Computed values

[PET-MAD, harmonic, on a structure that the potential relaxed and DFT didn't] TaCO₄ (P4₂/mnm): MLIP ratio of the top to the bottom of the first phonon gap (1 if gapless) = 1.14, E_ZP (ML potential) = 94.3 meV atom⁻¹, harmonic lattice entropy at 298 K from ML force field phonons = 108.6 J/(mol K)
[r2SCAN meta-GGA] NdAuGe (P63mc) (remark: 4f levels left out): energy above hull (E_hull) = 0.0 meV atom⁻¹, DOS at the Fermi level = 0.26 per eV per atom, bare electronic specific heat coefficient γ = 1.86 mJ/(mol K²), theoretical density = 10.08 g/cm³, heat of formation with spin-orbit effects included = -0.932 eV atom⁻¹
[PBEsol+DMFT] (101) CsRh₂As₂ surface (I4/mmm), film thickness 7.7 Å: Sommerfeld parameter γ = 11.740 mJ/(mol K²)
[PBEsol+DMFT] ScHf2Fe9 (R-3m), +3% biaxial strain in the (0001) plane: Sommerfeld parameter γ = 187.0 mJ/(mol K²)
[r2SCAN meta-GGA] K₂CdPb (Cmcm): isochoric molar heat capacity at 50 K = 67.6 J/(mol K), isochoric molar heat capacity at 100 K = 89.2 J/(mol K), isochoric molar heat capacity at 200 K = 96.8 J/(mol K), isochoric molar heat capacity at 298 K = 98.4 J/(mol K), isochoric molar heat capacity at 600 K = 99.6 J/(mol K), isochoric molar heat capacity at 1000 K = 99.6 J/(mol K)
[r2SCAN meta-GGA] CrFe₂Ni₉ (P4/mmm): energy above hull (E_hull) = 11 meV atom⁻¹, cohesive energy = 4.64 eV atom⁻¹, DOS at the Fermi level = 0.79 per eV per atom, bare electronic specific heat coefficient γ = 22.3 mJ/(mol K²), theoretical density = 8.75 g/cm³
[r2SCAN meta-GGA] Na₂BeSe₂ (Ibam): isochoric molar heat capacity at 50 K = 37.0 J/(mol K), isochoric molar heat capacity at 100 K = 75.5 J/(mol K), isochoric molar heat capacity at 200 K = 103.5 J/(mol K), isochoric molar heat capacity at 298 K = 113.5 J/(mol K), isochoric molar heat capacity at 600 K = 121.5 J/(mol K), isochoric molar heat capacity at 1000 K = 123.5 J/(mol K)
[r2SCAN meta-GGA] zinc-blende GaP (F-43m): V(300 K) = 20.39 A^3/atom, ρ(300 K) = 4.10 g/cm³, static bulk modulus B_0 = 88 GPa, bulk modulus B at 0 K = 86 GPa, bulk modulus B at 300 K = 86 GPa, heat capacity C_p at 300 K = 43.6 J/(mol K); vs expt.: volume = 20.24 Å³/atom (diffraction), density = 4.1 g/cm³, bulk modulus = 91 GPa (zincblende), heat capacity = 44.11 J/(mol K) (298.15 K)
[r2SCAN meta-GGA] HoCu₂Si₂ (I4/mmm): energy above hull (E_hull) = 0.0 meV atom⁻¹, DOS at the Fermi level = 0.22 per eV per atom, bare electronic specific heat coefficient γ = 2.65 mJ/(mol K²), theoretical density = 7.52 g/cm³
[r2SCAN meta-GGA] YIrSi₃ (I4mm): energy above hull (E_hull) = 5 meV atom⁻¹, cohesive energy = 5.88 eV atom⁻¹, DOS at the Fermi level = 0.25 per eV per atom, bare electronic specific heat coefficient γ = 2.90 mJ/(mol K²), theoretical density = 7.12 g/cm³, heat of formation with spin-orbit effects included = -0.823 eV atom⁻¹
[r2SCAN meta-GGA] Ca2Pd6Sn (C2/m): energy above hull (E_hull) = 38 meV atom⁻¹, cohesive energy = 4.19 eV atom⁻¹, DOS at the Fermi level = 0.28 per eV per atom, bare electronic specific heat coefficient γ = 5.94 mJ/(mol K²), theoretical density = 8.10 g/cm³, heat of formation with spin-orbit effects included = -0.626 eV atom⁻¹
[r2SCAN meta-GGA] La₂Cu₂In₃ (C2/m): energy above hull (E_hull) = 87 meV atom⁻¹, cohesive energy = 3.68 eV atom⁻¹, DOS at the Fermi level = 0.52 per eV per atom, bare electronic specific heat coefficient γ = 8.61 mJ/(mol K²), theoretical density = 7.49 g/cm³
[r²SCAN+rVV10] MnThTe3 (Cmcm): entropy of lattice vibrations at 50 K = 39.0 J/(mol K), entropy of lattice vibrations at 100 K = 98.5 J/(mol K), entropy of lattice vibrations at 200 K = 176.0 J/(mol K), entropy of lattice vibrations at 298 K = 224.0 J/(mol K), entropy of lattice vibrations at 600 K = 310.0 J/(mol K), entropy of lattice vibrations at 1000 K = 373.5 J/(mol K)
[r2SCAN meta-GGA] Y2Ag (Pnma): energy above hull (E_hull) = 0.0 meV atom⁻¹, cohesive energy = 3.92 eV atom⁻¹, DOS at the Fermi level = 0.89 per eV per atom, bare electronic specific heat coefficient γ = 6.30 mJ/(mol K²), theoretical density = 5.83 g/cm³
[r²SCAN+rVV10] glassy Si–Ca–O–N (31.4 at.% Si, 8.3 at.% Ca, 38.6 at.% O and 21.7 at.% N) (remark: a learned potential made the glass): vibrational entropy (300 K) = 1.67 k_B per atom, zero-point energy = 99.1 meV atom⁻¹
[PBEsol+DMFT] (100) DyNi₂Ge₂ surface (I4/mmm), film thickness 4.0 Å: Sommerfeld parameter γ = 10.665 mJ/(mol K²)
[r2SCAN meta-GGA] In₂CrS₄ (Imma): energy above hull (E_hull) = 45 meV atom⁻¹, cohesive energy = 3.68 eV atom⁻¹, DOS at the Fermi level = 0.08 per eV per atom, bare electronic specific heat coefficient γ = 1.33 mJ/(mol K²), theoretical density = 4.45 g/cm³; vs expt.: In2CrS4 (spinel, Fd-3m): density = 4.58 g/cm³ (X-ray density)
[r2SCAN meta-GGA] YScGe (P6̄2m): energy above hull (E_hull) = 0.0 meV atom⁻¹, cohesive energy = 4.86 eV atom⁻¹, DOS at the Fermi level = 0.36 per eV per atom, bare electronic specific heat coefficient γ = 2.52 mJ/(mol K²), theoretical density = 4.95 g/cm³
[r2SCAN meta-GGA] VCo₆Zn₅ (Cmmm): energy above hull (E_hull) = 100 meV atom⁻¹, cohesive energy = 3.36 eV atom⁻¹, DOS at the Fermi level = 0.47 per eV per atom, bare electronic specific heat coefficient γ = 13.4 mJ/(mol K²), theoretical density = 8.62 g/cm³
[PET-OMAD-S (machine-learned potential)] ScInN2 (R-3m): lowest optical phonon frequency at Γ (imaginary shown as negative) = 102.8 1/cm, average linear thermal expansion coefficient at 300 K = 9.952 ppm/°C, CTE perpendicular to c at 300 K = 10.61 ppm/°C, linear thermal expansivity along c at 300 K = 8.636 ppm/°C, mean Gruneisen parameter ⟨γ⟩ (300 K) = 1.950, C_p at 300 K = 81.96 J/(mol K)
[r²SCAN+rVV10] glassy Si–B–O (21.1 at.% Si, 14.7 at.% B and 64.2 at.% O) (remark: a learned potential made the glass; the cells have voids): vibrational entropy (300 K) = 1.67 k_B per atom, zero-point energy = 115 meV atom⁻¹
[r²SCAN+U] Fe(TeO3)F (P21/c): entropy of lattice vibrations at 50 K = 9.6 J/(mol K), entropy of lattice vibrations at 100 K = 33.6 J/(mol K), entropy of lattice vibrations at 200 K = 84.6 J/(mol K), entropy of lattice vibrations at 298 K = 127.2 J/(mol K), entropy of lattice vibrations at 600 K = 218.4 J/(mol K), entropy of lattice vibrations at 1000 K = 291.6 J/(mol K)
[r²SCAN+rVV10] Ba₃Pt₂Sb₄ (C2/m): energy above hull (E_hull) = 23 meV atom⁻¹, cohesive energy = 4.38 eV atom⁻¹, DOS at the Fermi level = 0.27 per eV per atom, bare electronic specific heat coefficient γ = 5.76 mJ/(mol K²), theoretical density = 7.66 g/cm³, heat of formation with spin-orbit effects included = -1.012 eV atom⁻¹
[r2SCAN meta-GGA] FePt₅Bi (P4/mmm): energy above hull (E_hull) = 63 meV atom⁻¹, cohesive energy = 5.25 eV atom⁻¹, DOS at the Fermi level = 0.48 per eV per atom, bare electronic specific heat coefficient γ = 7.84 mJ/(mol K²), theoretical density = 16.91 g/cm³, heat of formation with spin-orbit effects included = -0.140 eV atom⁻¹